Formula  Space group  Method  Result  expt.
orthorhombic AgSi2Sr  Cmcm  r2SCAN meta-GGA  shear modulus 48.1 GPa; Young's modulus 117 GPa; Poisson ratio 0.22; density 4.93 g/cm³; hydrostatic bulk modulus 68.8 GPa; universal anisotropy index 0.17  -
Cs6GaBi3  P21/m  r2SCAN+rVV10  shear modulus 8 GPa; Young's modulus 20 GPa  -
hexagonal AlAuNb  P63/mmc  r2SCAN meta-GGA  shear modulus 76.0 GPa; Young's modulus 198 GPa; Poisson ratio 0.30; density 10.5 g/cm³; hydrostatic bulk modulus 163 GPa; universal anisotropy index 0.04  -
cubic IrMnTi2  Fm-3m  r2SCAN meta-GGA  shear modulus 114 GPa; Young's modulus 293 GPa  -
CaMgGe  Pnma  r2SCAN meta-GGA  shear modulus 43.0 GPa; Young's modulus 101 GPa; Poisson ratio 0.17; density 3.28 g/cm³; hydrostatic bulk modulus 51.0 GPa; universal anisotropy index 0.13  -
cubic GeRhV6  Pm-3  r2SCAN meta-GGA  shear modulus 99.4 GPa; Young's modulus 258 GPa; Poisson ratio 0.30; density 7.49 g/cm³; hydrostatic bulk modulus 213 GPa; universal anisotropy index 0.13  -
rhombohedral Mg5N8Ta3  R-3m  DFT (PBEsol)  shear modulus 151 GPa; Young's modulus 365 GPa  -
monoclinic N3ScTi5  C2/m  r2SCAN meta-GGA  shear modulus 126 GPa; Young's modulus 312 GPa  -
monoclinic Ba2BiCu2S5  C2/m  r2SCAN meta-GGA  shear modulus 26.4 GPa; Young's modulus 68.3 GPa; Poisson ratio 0.29; density 5.41 g/cm³; hydrostatic bulk modulus 54.1 GPa; universal anisotropy index 0.45  -
monoclinic AgBaSr  C2/m  r2SCAN meta-GGA  shear modulus 7.9 GPa; Young's modulus 20.2 GPa; Poisson ratio 0.29; density 4.26 g/cm³; hydrostatic bulk modulus 15.4 GPa; universal anisotropy index 0.55  -
triclinic Cr8F48Mg3Sr  P-1  r2SCAN+U+rVV10  shear modulus 13 GPa; Young's modulus 33 GPa  -
orthorhombic Fe2MoO6  Pbcn  r2SCAN+U  shear modulus 58 GPa; Young's modulus 159 GPa  -
orthorhombic InSe  Pnnm  r2SCAN+rVV10  shear modulus 20.2 GPa; Young's modulus 50.1 GPa; Poisson ratio 0.24; density 6.12 g/cm³; hydrostatic bulk modulus 24.0 GPa; universal anisotropy index 3.2  InSe (3-layer polytype, R3m): bulk modulus 35 GPa (ultrasonic measurement); InSe (phase not stated): density 5.55 g/cm³
Rb2Cu2ZrTe4  C222  r2SCAN+rVV10  shear modulus 16.4 GPa; Young's modulus 41.2 GPa; Poisson ratio 0.25; density 5.32 g/cm³; hydrostatic bulk modulus 27.2 GPa; universal anisotropy index 0.22  -
rhombohedral Hf6InN  R-3  r2SCAN meta-GGA  shear modulus 60.9 GPa; Young's modulus 158 GPa; Poisson ratio 0.30; density 12.7 g/cm³; hydrostatic bulk modulus 131 GPa; universal anisotropy index 0.50  -
orthorhombic AlCaCdFeO5  P212121  r2SCAN meta-GGA  shear modulus 64 GPa; Young's modulus 169 GPa  -
Ca2SiSe4  Pnma  r2SCAN+rVV10  shear modulus 17 GPa; Young's modulus 44 GPa  -
orthorhombic Fe6TaTi5  Cmmm  r2SCAN meta-GGA  shear modulus 88.3 GPa; Young's modulus 219 GPa; Poisson ratio 0.24; density 7.95 g/cm³; hydrostatic bulk modulus 139 GPa; universal anisotropy index 0.02  -
rhombohedral Cu2Pt7Sr3  R-3m  r2SCAN meta-GGA  shear modulus 56.7 GPa; Young's modulus 150 GPa; Poisson ratio 0.32; density 13 g/cm³; hydrostatic bulk modulus 138 GPa; universal anisotropy index 0.16  -
Ba3Pd4In2  C2/m  r2SCAN meta-GGA  shear modulus 17.4 GPa; Young's modulus 46.8 GPa; Poisson ratio 0.34; density 7.19 g/cm³; hydrostatic bulk modulus 48.4 GPa; universal anisotropy index 0.38  -
triclinic BaF12P2  P1  r2SCAN+rVV10  shear modulus 9.0 GPa; Young's modulus 23.6 GPa; Poisson ratio 0.31; density 3.58 g/cm³; hydrostatic bulk modulus 20.0 GPa; universal anisotropy index 0.78  -
Mg8Ir2Zn  C2/m  r2SCAN meta-GGA  shear modulus 33.0 GPa; Young's modulus 84.5 GPa; Poisson ratio 0.28; density 5.36 g/cm³; hydrostatic bulk modulus 62.6 GPa; universal anisotropy index 1.8  -
rhombohedral CoRh2Sc4Zn  R-3m  r2SCAN meta-GGA  shear modulus 50.9 GPa; Young's modulus 133 GPa; Poisson ratio 0.31; density 6.30 g/cm³; hydrostatic bulk modulus 116 GPa; universal anisotropy index 0.01  -
Ti2Re  I4/mmm  r2SCAN meta-GGA  shear modulus 71 GPa; Young's modulus 187 GPa  -